DFT results

formula	symmetry	case	method	result	measured
Ta3Nb2Zn	P4/mmm	-	DFT-HSE06	density of states N(E) averaged over approximately E_F ± 0.2 eV 0.871 states/eV per atom	-
Y2PdGe	Amm2	-	DFT (LDA)	density of states N(E) averaged over approximately E_F ± 0.2 eV 0.502 states/eV per atom; average Fermi velocity 3.284 10⁵ m/s	-
Ca2La2Pd2CuAg	Cm	external pressure of 0.5 GPa	DFT-PBEsol	density of states N(E) averaged over approximately E_F ± 0.2 eV 0.685 states/eV per atom	-
CoPd3	P4/mmm	-	SOGGA	density of states N(E) averaged over approximately E_F ± 0.2 eV 1.022 states/eV per atom; spin polarisation in the vicinity of the Fermi level -52.30 %; maximum atom-resolved spin moment 2.021 μ_B	CoPd3 (alloy, Fm-3m): ordered moment 2 μB (for Co, neutron diffuse scattering)
YHf2N3	P-3m1	-	DFT (LDA)	density of states N(E) averaged over approximately E_F ± 0.2 eV 0.252 states/eV per atom	-
Sn3InO	Pm-3m	+2% biaxial strain in the (001) plane, other dimensions held	DFT-r2SCAN	density of states N(E) averaged over approximately E_F ± 0.2 eV 0.381 states/eV per atom; strain energy per atom 7.513 meV per atom; ⟨σ_∥⟩ (tension positive) 2.538 GPa	-
MgPd3Cu2	P-3m1	(10-10) in-plane biaxial strain of +1.5%	DFT (LDA)	density of states N(E) averaged over approximately E_F ± 0.2 eV 0.213 states/eV per atom; strain energy per atom 4.286 meV per atom; ⟨σ_∥⟩ (tension positive) 3.546 GPa	-
TiTaSi	I4/mmm	-	DFT (LDA)	density of states N(E) averaged over approximately E_F ± 0.2 eV 0.554 states/eV per atom	-
TiBiTe2	P-6m2	-	TM	density of states N(E) averaged over approximately E_F ± 0.2 eV 0.656 states/eV per atom; average Fermi velocity 4.053 10⁵ m/s; spin polarisation in the vicinity of the Fermi level 3.16 %; maximum atom-resolved spin moment 0.262 μ_B	-
(110) La2InGa surface	P4/mmm	slab thickness = 10.7 Å	DFT-r2SCAN	density of states N(E) averaged over approximately E_F ± 0.2 eV 0.834 states/eV per atom	-
Mg3NiAu2	P4/mmm	-	MN15-L	density of states N(E) averaged over approximately E_F ± 0.2 eV 0.338 states/eV per atom	-
La2Pd4GaAl3	P-4m2	uniaxial [001] strain of -2.4%	DFT-PBEsol	density of states N(E) averaged over approximately E_F ± 0.2 eV 0.626 states/eV per atom; longitudinal stress in uniaxial tension (+) or compression (−) -1.200 GPa	-